composition	conventional cell volume (experimental) [Å³]
EuIn2Ni (Cmcm, Z = 4, diffraction)	358.5
Mn2VO4 (partly inverse spinel, Fd-3m, 56 atoms per cell, inversion parameter 0.40)	630.5
NbN (B1, Fm-3m, Z = 4)	83.86
LaSI (Pbca, Z = 8, 293 K, synchrotron powder XRD)	761.6